First-principles data

At the r²SCAN+U level, Ni3TeO8 (space group P2, no. 3) shows a molar heat capacity at constant volume at 50 K of 17 J/(mol K), a molar heat capacity at constant volume at 100 K of 70 J/(mol K), a molar heat capacity at constant volume at 200 K of 166 J/(mol K), a molar heat capacity at constant volume at 298 K of 220 J/(mol K), a molar heat capacity at constant volume at 600 K of 275 J/(mol K) and a molar heat capacity at constant volume at 1000 K of 290 J/(mol K).
According to PBEsol, B1 silver monobromide (AgBr) has a directionally averaged linear coefficient of thermal expansion (CTE) at 300 K of 27.18 ppm/°C, a Grüneisen γ(300 K) of 2.406, an isobaric heat capacity at 300 K of 52.10 J/(mol K) and a S_298.15 of 103.32 J/(mol K). In the lab, AgBr (Fm-3m) shows a linear thermal expansion coefficient of 34.1 10⁻⁶/K (295 K, compiled room-temperature measurements), a Grüneisen parameter of 2.354 (rock salt, 298 K), a heat capacity of 54.8 J/(mol K) (face centered cubic) and a standard entropy of 107.1 J/(mol K) (298.15 K).
According to r²SCAN, Ta2BSb (space group P6_3/mmc, no. 194) has an energy above the convex hull of 93 meV per atom, a cohesive energy of 6.61 eV atom⁻¹, a total density of states (TDOS) at EF of 0.27 per eV per atom, a bare electronic specific heat coefficient γ of 2.56 mJ/(mol K²), a ρ of 12.56 g/cm3 and an energy of formation including the spin-orbit interaction of -0.454 eV atom⁻¹.
At the PBEsol level, CaF2 (space group Fm-3m) shows a directionally averaged linear coefficient of thermal expansion (CTE) at 300 K of 18.77 ppm/°C, a Grüneisen γ(300 K) of 1.783, an isobaric heat capacity at 300 K of 67.71 J/(mol K) and a S_298.15 of 69.24 J/(mol K). As measured, it has a linear thermal expansion coefficient of 19 10⁻⁶/K (fluorite, 273 to 373 K), a Grüneisen parameter of 1.839 (fluorite, 295.5 K, pulse ultrasonic), a heat capacity of 67.03 J/(mol K) and a standard entropy of 68.9 J/(mol K) (fluorite, 298.15 K).
At the r²SCAN level, Fe3MnSi8 (space group P4/mmm, no. 123) shows an energy above the convex hull of 67 meV per atom, a cohesive energy of 4.75 eV atom⁻¹, a total density of states (TDOS) at EF of 0.33 per eV per atom, a bare electronic specific heat coefficient γ of 9.5 mJ/(mol K²) and a ρ of 4.99 g/cm3.
According to r²SCAN, Zn5NbZr4 (space group P4/mmm, no. 123) has an energy above the convex hull of 70 meV per atom, a cohesive energy of 3.90 eV atom⁻¹, a total density of states (TDOS) at EF of 0.28 per eV per atom, a bare electronic specific heat coefficient γ of 6.6 mJ/(mol K²) and a ρ of 7.29 g/cm3.
At the r²SCAN level, InAuZr (space group F-43m, no. 216) shows a molar heat capacity at constant volume at 50 K of 27.0 J/(mol K), a molar heat capacity at constant volume at 100 K of 54.3 J/(mol K), a molar heat capacity at constant volume at 200 K of 68.7 J/(mol K), a molar heat capacity at constant volume at 298 K of 72.0 J/(mol K), a molar heat capacity at constant volume at 600 K of 74.1 J/(mol K) and a molar heat capacity at constant volume at 1000 K of 74.7 J/(mol K).
According to r²SCAN+rVV10, α-Bi2O2(SeO3) (space group Aem2) has a molar heat capacity at constant volume at 50 K of 51.2 J/(mol K), a molar heat capacity at constant volume at 100 K of 92.0 J/(mol K), a molar heat capacity at constant volume at 200 K of 138.4 J/(mol K), a molar heat capacity at constant volume at 298 K of 162.4 J/(mol K), a molar heat capacity at constant volume at 600 K of 188.0 J/(mol K) and a molar heat capacity at constant volume at 1000 K of 195.2 J/(mol K).
At the r²SCAN+rVV10 level, Ce2RbS4 (space group Pnma, no. 62) shows an energy above the convex hull of 14 meV per atom, a cohesive energy of 5.22 eV atom⁻¹, a total density of states (TDOS) at EF of 1.52 per eV per atom, a bare electronic specific heat coefficient γ of 25.13 mJ/(mol K²) and a ρ of 4.23 g/cm3.
At the PBEsol+DMFT level, Ta2BeNb3 (space group R-3m) shows an electronic specific heat coefficient of 13.488 mJ/(mol K²).
At the r²SCAN level, PtFe2Ge (space group P4/mmm, no. 123) shows an energy above the convex hull of 86 meV per atom, a cohesive energy of 4.89 eV atom⁻¹, a total density of states (TDOS) at EF of 0.59 per eV per atom, a bare electronic specific heat coefficient γ of 5.52 mJ/(mol K²), a ρ of 11.58 g/cm3 and an energy of formation including the spin-orbit interaction of -0.162 eV atom⁻¹.
According to r²SCAN, Ir12Ba2Si7 (space group P-6, no. 174) has an energy above the convex hull of 72 meV per atom, a cohesive energy of 6.45 eV atom⁻¹, a total density of states (TDOS) at EF of 0.42 per eV per atom, a bare electronic specific heat coefficient γ of 21.0 mJ/(mol K²), a ρ of 14 g/cm3 and an energy of formation including the spin-orbit interaction of -0.603 eV atom⁻¹.
At the r²SCAN+rVV10 level, Gd2NBr2 (space group P-3m1, no. 164) shows an energy above the convex hull of 0.0 meV per atom, a cohesive energy of 5.21 eV atom⁻¹, a total density of states (TDOS) at EF of 0.23 per eV per atom, a bare electronic specific heat coefficient γ of 2.70 mJ/(mol K²) and a ρ of 7.04 g/cm3.
At the r²SCAN+rVV10 level, amorphous Hf82Lu18 oxynitride with 50% N (remark: a learned potential made the glass) shows a S_vib at T = 300 K of 2.60 k_B per atom and a zero-point energy of 65.7 meV per atom.
According to r²SCAN+rVV10, CuAlCl4 (space group Pna21) has a molar heat capacity at constant volume at 50 K of 52.8 J/(mol K), a molar heat capacity at constant volume at 100 K of 89.4 J/(mol K), a molar heat capacity at constant volume at 200 K of 121.8 J/(mol K), a molar heat capacity at constant volume at 298 K of 134.4 J/(mol K), a molar heat capacity at constant volume at 600 K of 145.2 J/(mol K) and a molar heat capacity at constant volume at 1000 K of 148.2 J/(mol K).
According to a learned potential, harmonic, on a structure that the potential relaxed and DFT didn't, AgRu5Sc6 (space group Immm, no. 71) has a first phononic band gap edge ratio from a machine-learned interatomic potential (upper/lower, 1 when there is no gap) of 1, a MLIP zero-point energy E_ZPE of 33.9 meV per atom and a vibrational contribution to the entropy at T = 298 K (ML potential) of 367 J/(mol K).
According to PBEsol+DMFT, RhIrBaO6 (space group P312, no. 149) (+1% uniaxial strain along [0001], other dimensions held) has an electronic specific heat coefficient of 8.127 mJ/(mol K²).
According to r²SCAN, Ti8GeSb2 (space group C2/m, no. 12) has an energy above the convex hull of 85 meV per atom, a cohesive energy of 4.64 eV atom⁻¹, a total density of states (TDOS) at EF of 0.63 per eV per atom, a bare electronic specific heat coefficient γ of 16.4 mJ/(mol K²), a ρ of 6.05 g/cm3 and an energy of formation including the spin-orbit interaction of -0.419 eV atom⁻¹.
According to PBEsol+DMFT, WIr3Co2 (space group C2/m) (-2.25% uniaxial strain along [001]) has an electronic specific heat coefficient of 23.370 mJ/(mol K²).
According to r²SCAN, BaCa5Zn6 (space group Cmmm) has an energy above the convex hull of 57 meV per atom, a cohesive energy of 1.96 eV atom⁻¹, a total density of states (TDOS) at EF of 0.69 per eV per atom, a bare electronic specific heat coefficient γ of 19.7 mJ/(mol K²) and a ρ of 3.89 g/cm3.
At the PBEsol+DMFT level, Sn2TiSe3Te3 (space group P3m1) shows an electronic specific heat coefficient of 5.526 mJ/(mol K²).
At the r²SCAN level, PuCuF5 (space group C2/c, no. 15) shows an energy above the convex hull of 76 meV per atom, a cohesive energy of 4.75 eV atom⁻¹, a total density of states (TDOS) at EF of 0.68 per eV per atom, a bare electronic specific heat coefficient γ of 11.27 mJ/(mol K²), a ρ of 6.05 g/cm3 and an energy of formation including the spin-orbit interaction of -3.102 eV atom⁻¹.
At the r²SCAN level, Ag3HfSc4 (space group P4/mmm, no. 123) shows an energy above the convex hull of 36 meV per atom, a cohesive energy of 4.06 eV atom⁻¹, a total density of states (TDOS) at EF of 0.89 per eV per atom, a bare electronic specific heat coefficient γ of 16.88 mJ/(mol K²), a ρ of 6.82 g/cm3 and an energy of formation including the spin-orbit interaction of -0.174 eV atom⁻¹.
According to r²SCAN, niobium(IV) oxide (NbO2) (space group I4_1/a, no. 88) has a phonon entropy Sph(50 K) of 2.1 J/(mol K), a phonon entropy Sph(100 K) of 10.5 J/(mol K), a phonon entropy Sph(200 K) of 33.0 J/(mol K), a phonon entropy Sph(298 K) of 53.4 J/(mol K), a phonon entropy Sph(600 K) of 98.1 J/(mol K) and a phonon entropy Sph(1000 K) of 134.7 J/(mol K). Experimentally, NbO2 (α, I41/a) has a standard entropy of 55.67 J/(mol K) (298 K).
At the r²SCAN level, CuNi3Mn (space group C2, no. 5) shows an energy above the convex hull of 119 meV per atom, a cohesive energy of 4.26 eV atom⁻¹, a total density of states (TDOS) at EF of 0.81 per eV per atom, a bare electronic specific heat coefficient γ of 9.55 mJ/(mol K²) and a ρ of 8.62 g/cm3.
According to PBEsol+DMFT, Al2CoSr (space group Cmcm, no. 63) has an electronic specific heat coefficient of 7.800 mJ/(mol K²).
At the r²SCAN level, Rh6BaB4 (space group P6/mmm, no. 191) shows an energy above the convex hull of 56 meV per atom, a cohesive energy of 5.83 eV atom⁻¹, a total density of states (TDOS) at EF of 0.26 per eV per atom, a bare electronic specific heat coefficient γ of 6.7 mJ/(mol K²) and a ρ of 8.38 g/cm3.
According to r²SCAN+rVV10, amorphous 80.2ZnO–12In2O3–7.8Ga2O3 (mol%) (remark: a learned potential made the glass) has a S_vib at T = 300 K of 2.78 k_B per atom and a zero-point energy of 59.5 meV per atom.
At the PBEsol+DMFT level, Ni2Au3Ba (space group P6/mmm, no. 191) shows an electronic specific heat coefficient of 20.154 mJ/(mol K²).
According to r²SCAN, NiTi4Hf (space group P4/mmm, no. 123) has an energy above the convex hull of 83 meV per atom, a cohesive energy of 5.04 eV atom⁻¹, a total density of states (TDOS) at EF of 1.05 per eV per atom, a bare electronic specific heat coefficient γ of 14.82 mJ/(mol K²), a ρ of 7.10 g/cm3 and an energy of formation including the spin-orbit interaction of -0.086 eV atom⁻¹.
According to PBEsol+DMFT, Al5NiAgBa (space group C2, no. 5) has an electronic specific heat coefficient of 6.008 mJ/(mol K²).
At the PBEsol+DMFT level, MoVS2Se2 (space group R3m, no. 160) (-2.4% biaxial strain in the (0001) plane, other dimensions held) shows an electronic specific heat coefficient of 12.216 mJ/(mol K²).